Within HSE, ZnFeSnF6 [#5] is found to have a calculated band gap of 3.38 eV. NaMg4V3O12 [#122] was studied in r²SCAN, where its calculated band gap equals 3.69 eV. Within HSE, Na5GaGe2 [#11] is found to have a calculated band gap of 0.39 eV. Sr3LaCo4O12 [Pm] was studied in HSE, where its calculated band gap equals 2.14 eV. HP-(VO)2P2O7 was studied in HSE, where its calculated band gap equals 3.60 eV. BaMg6Cu2Au2 [#38] (using the BaMg6Ag2Au2 cell parameters) was studied in r²SCAN, where its calculated band gap equals 0.00 eV. Mn3Se2S2 [#2] was studied in HSE, where its calculated band gap equals 0.09 eV. AcRuO4Br [#12] was studied in HSE, where its calculated band gap equals 2.01 eV. Within r²SCAN, Na2NpN3 [#12] is found to have a calculated band gap of 0.86 eV. Within TASK, Sc2Ti2O7 [C2/m] is found to have a calculated band gap of 4.68 eV. EuAu2Ge2 [I4/mmm] was studied in HISS, where its calculated band gap equals 0.00 eV. A (100)-oriented surface of ordered CdSe0.5Te0.5 [#129] (film 4.2 angstroms in thickness) was studied in DFT-LDA, where its calculated band gap equals 0.63 eV. ZnIn4As4Se [#160] was studied in HSE, where its calculated band gap equals 0.51 eV. Within HSE, LiLuS2 [#141] is found to have a calculated band gap of 2.94 eV. Within GGA-PBEsol, NdIrSb [#109] is found to have a calculated band gap of 0.00 eV. NbGe2 [#139] (using the WGe2 cell parameters) was studied in DFT-LDA, where its calculated band gap equals 0.00 eV. As measured, unstrained NbGe2 (phase not stated) has a band gap of 0 eV (metallic, no gap). Sr2GaNbO6 [#87] was studied in HSE, where its calculated band gap equals 5.05 eV. In experiments on it, the band gap is 3.8 eV (powder, diffuse reflectance). Within HSE, Ba2(BO3)Br [#164] is found to have a calculated band gap of 4.89 eV. Ca2TiRh3 [R-3m] (+3.6% biaxial strain in the (11-20) plane, other dimensions held) was studied in GGA-PBEsol, where its calculated band gap equals 0.00 eV. Within HSE, Y2HfO5 [#63] is found to have a calculated band gap of 5.79 eV. ReTe2 [P-1] was studied in GW (G0W0@r2SCAN), where its calculated band gap equals 0.99 eV. Within HISS+SOC, VTa2B2 [#127] (using the VMo2B2 cell parameters) is found to have a calculated band gap of 0.00 eV. TaPtAl [#107] was studied in WC, where its calculated band gap equals 0.00 eV. Within r²SCAN, Hf2InB [#166] is found to have a calculated band gap of 0.00 eV. Within HSE, RbBaAs [#129] (using the RbBaSb cell parameters) is found to have a calculated band gap of 0.97 eV. Within HSE, Ta3Co3GaSiAs [#21] is found to have a calculated band gap of 1.35 eV. Mg4MnSe5 [#8] was studied in HSE, where its calculated band gap equals 3.43 eV. BaCaSn3O8 [#8] was studied in HSE, where its calculated band gap equals 3.83 eV. ZrNiGe half-Heusler (-1.5% biaxial strain parallel to (001)) was studied in DD-RSH-CAM, where its calculated band gap equals 0.48 eV. Rb3Nd2HoTe6 [#12] was studied in HSE (remark: 4f levels left out), where its calculated band gap equals 1.92 eV. PbGe3O8 [#12] (-0.8% uniaxial strain parallel to [010]) was studied in SCAN, where its calculated band gap equals 0.91 eV. Cs3AgS2 [#167] was studied in HSE, where its calculated band gap equals 3.11 eV.